First-principles data

CrVO4-type indium phosphate
functional: r²SCAN shifted to the HSE06 gap
static refractive index n(0): 1.71
high-frequency relative permittivity: 2.93
refractive index n (λ = 589 nm): 1.73
birefringence Δn at long wavelengths: 0.030
double refraction for 589 nm light: 0.034
Abbe number: 57
experiment: refractive index 1.608 (orthorhombic, least principal value)

ordered Cs$_{1.5}$Na$_{0.5}$BeH$_4$ (P-3m1)
functional: r²SCAN shifted to the HSE06 gap
static refractive index n(0): 1.70
high-frequency relative permittivity: 2.90
refractive index n (λ = 589 nm): 1.74
birefringence Δn at long wavelengths: 0.022
double refraction for 589 nm light: 0.025
Abbe number: 30

Li$_3$FeRhO$_5$ (P-1)
functional: r²SCAN+U shifted to the HSE06 gap
static refractive index n(0): 2.60
high-frequency relative permittivity: 6.78
refractive index n (λ = 589 nm): 2.05
birefringence Δn at long wavelengths: 0.591
double refraction for 589 nm light: 0.771
photon energy hν at the 1 per micron onset of direct absorption: 1.78 eV

RbNiC$_2$N$_2$Cl (I4/mmm)
functional: r²SCAN shifted to the HSE06 gap
static refractive index n(0): 1.73
high-frequency relative permittivity: 2.98
refractive index n (λ = 589 nm): 1.76
birefringence Δn at long wavelengths: 0.040
double refraction for 589 nm light: 0.011
Abbe number: 26

K2TlPaTe4 (P2/m)
functional: r²SCAN+rVV10 shifted to the HSE06 gap
static refractive index n(0): 2.66
high-frequency relative permittivity: 7.08
refractive index n (λ = 589 nm): 3.25
birefringence Δn at long wavelengths: 0.449
double refraction for 589 nm light: 0.867
photon energy hν at the 1 per micron onset of direct absorption: 1.76 eV

MgInBr3 (Pnma)
functional: r²SCAN+rVV10 shifted to the HSE06 gap
static refractive index n(0): 2.14
high-frequency relative permittivity: 4.59
refractive index n (λ = 589 nm): 2.26
birefringence Δn at long wavelengths: 0.052
double refraction for 589 nm light: 0.098
photon energy hν at the 1 per micron onset of direct absorption: 2.88 eV

Cs3Ho3PuS8 (R-3m)
functional: r²SCAN+rVV10 shifted to the HSE06 gap
static refractive index n(0): 2.15
high-frequency relative permittivity: 4.64
refractive index n (λ = 589 nm): 2.37
birefringence Δn at long wavelengths: 0.161
double refraction for 589 nm light: 0.358
photon energy hν at the 1 per micron onset of direct absorption: 2.14 eV

cubic dinitrogen tetroxide (Im-3)
functional: r²SCAN+rVV10 shifted to the HSE06 gap
static refractive index n(0): 1.77
high-frequency relative permittivity: 3.15
refractive index n (λ = 589 nm): 1.82
Abbe number: 24
photon energy hν at the 1 per micron onset of direct absorption: 4.41 eV
calculated offset of the absorption onset above the band gap: 0.00 eV

Cs$_2$Np$_2$VSe$_6$ (C2/m)
functional: r²SCAN+rVV10 shifted to the HSE06 gap
static refractive index n(0): 2.48
high-frequency relative permittivity: 6.17
refractive index n (λ = 589 nm): 2.78
birefringence Δn at long wavelengths: 0.429
double refraction for 589 nm light: 0.936
photon energy hν at the 1 per micron onset of direct absorption: 1.47 eV

RaP$_3$ (C2/m)
functional: r²SCAN+rVV10 shifted to the HSE06 gap
static refractive index n(0): 2.92
high-frequency relative permittivity: 8.51
refractive index n (λ = 589 nm): 3.51
birefringence Δn at long wavelengths: 0.225
double refraction for 589 nm light: 0.468
photon energy hν at the 1 per micron onset of direct absorption: 1.89 eV

CsRbNaCl$_3$ (P2$_1$/m)
functional: r²SCAN+rVV10 shifted to the HSE06 gap
static refractive index n(0): 1.57
high-frequency relative permittivity: 2.48
refractive index n (λ = 589 nm): 1.59
birefringence Δn at long wavelengths: 0.007
double refraction for 589 nm light: 0.008
Abbe number: 49

CsBr3 (Pnma)
functional: r²SCAN+rVV10 shifted to the HSE06 gap
static refractive index n(0): 2.03
high-frequency relative permittivity: 4.14
refractive index n (λ = 589 nm): 2.18
birefringence Δn at long wavelengths: 0.602
double refraction for 589 nm light: 0.785
Abbe number: 8.8

Rb2BaPb2S4 (C2/m)
functional: r²SCAN+rVV10 shifted to the HSE06 gap
static refractive index n(0): 2.39
high-frequency relative permittivity: 5.69
refractive index n (λ = 589 nm): 2.67
birefringence Δn at long wavelengths: 0.182
double refraction for 589 nm light: 0.339
photon energy hν at the 1 per micron onset of direct absorption: 2.02 eV

CsRbPtH$_2$ (R3m)
functional: r²SCAN shifted to the HSE06 gap + spin-orbit coupling
static refractive index n(0): 1.91
high-frequency relative permittivity: 3.65
refractive index n (λ = 589 nm): 2.04
birefringence Δn at long wavelengths: 0.111
double refraction for 589 nm light: 0.184
Abbe number: 7.9

NaY(PO$_4$)F (C2/m)
functional: r²SCAN shifted to the HSE06 gap
static refractive index n(0): 1.64
high-frequency relative permittivity: 2.69
refractive index n (λ = 589 nm): 1.65
birefringence Δn at long wavelengths: 0.024
double refraction for 589 nm light: 0.025
Abbe number: 72

RbKZnF4 (I4mm)
functional: r²SCAN shifted to the HSE06 gap
static refractive index n(0): 1.45
high-frequency relative permittivity: 2.11
refractive index n (λ = 589 nm): 1.46
birefringence Δn at long wavelengths: 0.001
double refraction for 589 nm light: 0.001
Abbe number: 97

KTcBrCl$_6$ (C2)
functional: r²SCAN+rVV10 shifted to the HSE06 gap
static refractive index n(0): 1.95
high-frequency relative permittivity: 3.80
refractive index n (λ = 589 nm): 2.06
birefringence Δn at long wavelengths: 0.443
double refraction for 589 nm light: 0.548
Abbe number: 10

RbCu2ZrCl8 (P-1)
functional: r²SCAN+rVV10 shifted to the HSE06 gap
static refractive index n(0): 2.09
high-frequency relative permittivity: 4.36
refractive index n (λ = 589 nm): 1.80
birefringence Δn at long wavelengths: 0.474
double refraction for 589 nm light: 0.218
photon energy hν at the 1 per micron onset of direct absorption: 1.06 eV

C$_{12}$H$_{17}$NO$_5$S (P-1)
functional: r²SCAN+rVV10 shifted to the HSE06 gap
static refractive index n(0): 1.69
high-frequency relative permittivity: 2.85
refractive index n (λ = 589 nm): 1.72
birefringence Δn at long wavelengths: 0.209
double refraction for 589 nm light: 0.235
Abbe number: 34

calcium metagermanate (I4$_1$/a)
functional: r²SCAN shifted to the HSE06 gap
static refractive index n(0): 1.80
high-frequency relative permittivity: 3.25
refractive index n (λ = 589 nm): 1.83
birefringence Δn at long wavelengths: 0.000
double refraction for 589 nm light: 0.001
Abbe number: 48

ZrOSe (P213)
functional: r²SCAN shifted to the HSE06 gap
static refractive index n(0): 2.76
high-frequency relative permittivity: 7.60
refractive index n (λ = 589 nm): 2.94
Abbe number: 13
photon energy hν at the 1 per micron onset of direct absorption: 3.62 eV
calculated offset of the absorption onset above the band gap: 0.67 eV

pyroxene CaNiGe$_2$O$_6$
functional: r²SCAN+U shifted to the HSE06 gap
static refractive index n(0): 1.83
high-frequency relative permittivity: 3.35
refractive index n (λ = 589 nm): 1.86
birefringence Δn at long wavelengths: 0.048
double refraction for 589 nm light: 0.051
Abbe number: 43

NaFeCmWO$_6$ (P2$_1$)
functional: r²SCAN+U shifted to the HSE06 gap
static refractive index n(0): 2.24
high-frequency relative permittivity: 5.03
refractive index n (λ = 589 nm): 2.39
birefringence Δn at long wavelengths: 0.045
double refraction for 589 nm light: 0.080
photon energy hν at the 1 per micron onset of direct absorption: 2.50 eV

Co(H$_2$SeO$_3$)$_2$Cl$_2$·2H$_2$O (P2$_1$/c)
functional: r²SCAN+U+rVV10 shifted to the HSE06 gap
static refractive index n(0): 1.77
high-frequency relative permittivity: 3.14
refractive index n (λ = 589 nm): 1.80
birefringence Δn at long wavelengths: 0.105
double refraction for 589 nm light: 0.121
Abbe number: 36

InSnICl$_2$ (P1)
functional: r²SCAN+rVV10 shifted to the HSE06 gap
static refractive index n(0): 2.38
high-frequency relative permittivity: 5.65
refractive index n (λ = 589 nm): 2.61
birefringence Δn at long wavelengths: 0.202
double refraction for 589 nm light: 0.334
Abbe number: 6.5

InSiO$_3$ (P-31m)
functional: r²SCAN shifted to the HSE06 gap
static refractive index n(0): 1.85
high-frequency relative permittivity: 3.42
refractive index n (λ = 589 nm): 1.89
birefringence Δn at long wavelengths: 0.132
double refraction for 589 nm light: 0.158
Abbe number: 28

Cs$_2$CaZnAs$_2$ (Ibam)
functional: r²SCAN+rVV10 shifted to the HSE06 gap
static refractive index n(0): 2.64
high-frequency relative permittivity: 6.99
refractive index n (λ = 589 nm): 3.12
birefringence Δn at long wavelengths: 0.152
double refraction for 589 nm light: 0.287
photon energy hν at the 1 per micron onset of direct absorption: 2.23 eV

RbIrTe$_2$ (R-3m)
functional: r²SCAN+rVV10 shifted to the HSE06 gap
static refractive index n(0): 3.22
high-frequency relative permittivity: 10.4
refractive index n (λ = 589 nm): 4.30
birefringence Δn at long wavelengths: 0.605
double refraction for 589 nm light: 1.753
photon energy hν at the 1 per micron onset of direct absorption: 1.68 eV

Sr2InUO6 (P21/c)
functional: r²SCAN+U shifted to the HSE06 gap
static refractive index n(0): 1.95
high-frequency relative permittivity: 3.82
refractive index n (λ = 589 nm): 1.99
birefringence Δn at long wavelengths: 0.014
double refraction for 589 nm light: 0.014
Abbe number: 39

chromium selenide bromide (Pmmn)
functional: r²SCAN+rVV10 shifted to the HSE06 gap
static refractive index n(0): 3.03
high-frequency relative permittivity: 9.20
refractive index n (λ = 589 nm): 2.54
birefringence Δn at long wavelengths: 1.165
double refraction for 589 nm light: 1.341
photon energy hν at the 1 per micron onset of direct absorption: 1.07 eV

RbTlGa$_2$I$_4$ (P2/m)
functional: r²SCAN+rVV10 shifted to the HSE06 gap
static refractive index n(0): 2.33
high-frequency relative permittivity: 5.44
refractive index n (λ = 589 nm): 2.53
birefringence Δn at long wavelengths: 0.011
double refraction for 589 nm light: 0.016
photon energy hν at the 1 per micron onset of direct absorption: 2.73 eV

cadmium telluromolybdate (P-42$_1$m)
functional: r²SCAN+rVV10 shifted to the HSE06 gap
static refractive index n(0): 2.16
high-frequency relative permittivity: 4.68
refractive index n (λ = 589 nm): 2.24
birefringence Δn at long wavelengths: 0.149
double refraction for 589 nm light: 0.176
Abbe number: 22
experiment: size of the birefringence 0.2868 (at 514 nm, optically negative, ordinary less extraordinary index)